First-principles data

HSE06+SOC run on ZnBeSe2 (P-4m2), conduction electrons finished: 600 K Seebeck coefficient when doped to 1e+18 carriers per cubic centimeter = -555 μV/K, 600 K Seebeck coefficient when doped to 1e+19 carriers per cubic centimeter = -362 μV/K, 600 K Seebeck coefficient when doped to 1e+20 carriers per cubic centimeter = -190 μV/K, 600 K Seebeck coefficient when doped to 1e+21 carriers per cubic centimeter = -72 μV/K
r2SCAN run on Zr5In3Ga (P6_3/mcm) finished: cell volume per atom = 21.8 A^3/atom
r²SCAN+rVV10 run on MnFeTe2 (P-4m2) finished: m_e* = 4.30 m_0
r2SCAN run on Ca3Mg2In (P4/mmm) finished: cell volume per atom = 30.1 A^3/atom
HSE06 run on SrRu2O8 (R-3) finished: maximum hole effective mass over all directions = 16 m_0, density of states effective mass of holes = 11 m_0, effective density of states in the valence band at 300 K = 9.1e+20 cm⁻³
HSE06 run on CaMgGe2O6 (C2/c), (110) surface, ending in O over Mg, from the bulk band edges finished: surface electron affinity = 3.29 eV
OFR2 run on CeAg2In (Fm-3m) (remark: doubtful) finished: cell volume per atom = 21.8 A^3/atom; vs observed: volume 22.45 Å³/atom (diffraction)
r²SCAN+rVV10 run on monoclinic In2Ge2O7(010) covered by hexagonal C(0001) (remark: this method failed a lab check: work of separation) finished: work of separation = 0.402 J m-2
r²SCAN and r²SCAN+rVV10 run on Ba5In4Te4S7 (Imm2) finished: n_a = 2.547, refractive index for light polarized along the b axis = 2.384, refractive index for polarisation parallel to the c-axis = 2.342
r²SCAN with HSE06 band edges run on Na3BP2 (P2_1/c), native P interstitial finished: full width at half maximum of the emission band at 300 K for electron capture at charge 0 = 0.40 eV
r2SCAN run on PbTi2O6 (C2/m) finished: m_e* = 0.71 m_0
r2SCAN run on full-Heusler ScNi2In finished: wavelength at the reflectance minimum = 470 nm, reflectivity at the dip = 38 %
r²SCAN+rVV10 run on C7H3CdNO4 (P2_1/c) finished: m_e* = 12.00 m_0
r2SCAN run on CrPt6Cu (P4/mmm) finished: elastic constant C11 = 329 GPa, elastic constant C12 = 197 GPa, elastic constant C13 = 197 GPa, elastic constant C33 = 321 GPa, elastic constant C44 = 107 GPa, elastic constant C66 = 102 GPa
HSE06 run on NaMgBiI6 (P312) finished: calculated smallest valence-to-conduction band gap at the same k-point = 3.536 eV, hole effective mass m_h* harmonically averaged over directions = 1.363 m_0
r2SCAN run on V2P (divanadium phosphide) (Amm2) finished: net magnetic moment μ = 0.00 Bohr magnetons per atom
r²SCAN+rVV10 run on P42/mnm MgTa2O6(101) on P3221 SiO2(10-10) finished: shortest distance across the interface = 1.60 Å
r²SCAN+rVV10 run on ordered WTe0.5Se1.5 (P-6m2) finished: E above hull = 33 meV per atom, atomization energy per atom = 5.02 eV/atom, ρ_calc = 9.29 g/cc, heat of formation with spin-orbit effects included = -0.430 eV/atom
r²SCAN+rVV10 with HSE06 band edges run on LiNbCl6 (R-3), Mo on Nb's site (remark: The perfect crystal gains by a distortion that a defect or a carrier set off in another calculation, so it is probably unstable at 0 K, and these numbers are for the undistorted form) finished: zero-phonon line (ZPL) for hole capture at q = 0 = 1.60 eV, structural relaxation energy after a defect of charge 0 captures a hole = 0.51 eV, average phonon energy for hole capture in charge state 0 = 35 meV, lower bound on the HR factor for hole capture at charge 0 = 14.7, classical activation energy for non-radiative capture of a hole by the defect with charge 0 = 0.58 eV, E_em (radiative h⁺ capture, initial charge 0) = 1.09 eV
rev-vdW-DF2 run on TiHf2S6 (P-31m), sheet, 1 layer finished: surface electron affinity = 5.65 eV
r²SCAN+U+rVV10 run on KNaFeBr4 (P2_1) finished: electron DOS effective mass = 24 m_0, effective density of states for electrons at T = 300 K = 2.9e+21 cm⁻³, CB1–CB2 separation within the CBM spin channel = 0.00 eV, effective mass of a hole (m*_h) = 23 m_0, density of states effective mass of holes = 16 m_0, effective density of states in the valence band at 300 K = 1.6e+21 cm⁻³
r2SCAN run on Sc2SbO2 (I4/mmm) finished: minimum Sc–O interatomic distance = 2.07 Å, minimum Sc–Sb interatomic distance = 3.34 Å
r²SCAN+U run on Ag2CuF5 (Pbam) finished: site-projected magnetic moment of Ag = 0.30 Bohr magnetons, site-projected magnetic moment of Cu = 0.84 Bohr magnetons
r²SCAN+rVV10 run on Hf3Zr3Pt4Ni2 (P-1), 2:2 superlattice finished: cell volume per atom = 17.9 A^3/atom